First-principles data

Compound; Space group; System; Theory; Result; measured
CsCl-type ThBi; -; -; GGA-PBE; total magnetic moment per atom 0.00 μB/atom; -
Na₂SbAsSe₄; P-1, triclinic; -; r2SCAN+rVV10; "crystal density 4.36 g cm⁻³; formation energy with respect to competing phases 14 meV per atom; cohesive energy per atom 3.05 eV/atom"; -
Cs₂SrPbSn₃; P2₁/m, monoclinic; -; r²SCAN; "crystal density 5.00 g cm⁻³; formation energy with respect to competing phases 16 meV per atom; cohesive energy per atom 2.73 eV/atom"; -
K₂PtH₄; P4/mmm, tetragonal; -; r²SCAN; "crystal density 3.68 g cm⁻³; formation energy with respect to competing phases 16 meV per atom; cohesive energy per atom 2.86 eV/atom"; -
LuBi2AuO4; P4/mmm; -; r2SCAN, with polar phonons by Feynman's polaron; "electron large-polaron effective mass 0.564 m₀; effective mass of the large hole polaron 0.268 m₀"; -
CsPO2F2; Imma; -; HSE; calculated band gap 6.87 eV; -
NaCdPO₄ (sodium cadmium phosphate); Fdd2, orthorhombic; -; r2SCAN+rVV10; mean atomic volume 12.1 Å^3/atom; NaCdPO4 (Pna21): volume = 12.71 Å³/atom (diffraction)
beta′-AuZn; -; +1% strain applied along the [111] axis; GGA-PBEsol; lowest ω_opt(Γ) (< 0 if imaginary) 134.5 cm-1; -
rhombohedral ZnIn2S4; R3m; -; r²SCAN; total magnetic moment per atom 0.00 μB/atom; -
otavite (cadmium carbonate); -; under 6 GPa pressure; PBE0@PBE; calculated band gap 5.77 eV; -
WC-type niobium mononitride; P-6m2, hexagonal; under biaxial strain of +1% in the (11-20) plane; GGA-PBEsol; lowest ω_opt(Γ) (< 0 if imaginary) 509.0 cm-1; -
Pd (palladium); -; under biaxial strain of +0.75% in the (001) plane; GGA-PBEsol; ρ(300 K) 8.4 μΩ-cm; unstrained Pd (fcc, Fm-3m): resistivity = 10.8 μΩ cm (273 K)
NaAlMo2O8; P-3m1; -; r²SCAN; "clamped-ion dielectric permittivity ε(∞) 3.14; wavenumber of the lowest optical phonon at the Γ point 54 cm-1; highest Γ-point phonon frequency including LO–TO splitting 1012 cm-1; average frequency of the IR-active modes 155 cm-1"; -
Ta₂Ni₂H₃; P-4m2, tetragonal; -; r²SCAN; "crystal density 12.48 g cm⁻³; formation energy with respect to competing phases 95 meV per atom; cohesive energy per atom 4.73 eV/atom; N(EF) 0.51 per eV per atom"; -
LaAl₂Si₂; P-3m1, trigonal; -; GGA-PBEsol; "crystal density 3.89 g cm⁻³; N(EF) 0.38 per eV per atom"; -
KNi2BeAs; I4/mmm; -; r2SCAN+rVV10; ΔEf -0.38 eV/atom; -
alpha-Zr; P63/mmc; at 1.5 GPa; GGA-PBE; lowest ω_opt(Γ) (< 0 if imaginary) 70.69 cm-1; -
Hf2In3CCl2; P-3m1; -; r2SCAN+rVV10; "transport spin polarization (negative if minority spins dominate) 0.0 %; root-mean-square band velocity at EF 8.46 10⁵ m/s; minimum plasma energy ħω_p over all directions 0.34 eV; resistivity–mean free path product 19.8 10⁻¹⁶ Ω m²; resistivity–mean free path product along the most favorable axis 13.3 10⁻¹⁶ Ω m²; intraband plasma frequency maximised over crystal directions 6.08 eV"; -
BaCuBSe3; P21/c; -; r²SCAN; calculated minimum vertical gap between the valence and conduction bands 1.60 eV; -
H–Si–Si–F dimer with O inserted into the dimer bond; -; -; GGA-PBE; "E_strain + E_steric 0.02 eV per dimer; ionisation energy 5.61 eV"; -
BeSO₄ (beryllium sulphate); I-4, tetragonal; (001) in-plane biaxial strain of +2%, no out-of-plane cell relaxation; GGA-PBE; calculated direct gap Eg,dir 7.092 eV; -
RuNi; R-3m, rhombohedral; -; GGA-PBEsol; mean atomic volume 12.0 Å^3/atom; -
Al₃PAs₂; I-4m2, tetragonal; -; GGA-PBEsol; ΔEf -0.47 eV/atom; -
K₂AgAuCl₆; C2/m, monoclinic; gap: HSE06, wavelength: 589, thickness: 500; r2SCAN+rVV10 with independent particles and HSE06's gap, at long wavelengths; "static refractive index in the independent-particle approximation 2.57; static birefringence Δn (IPA) 1.120"; -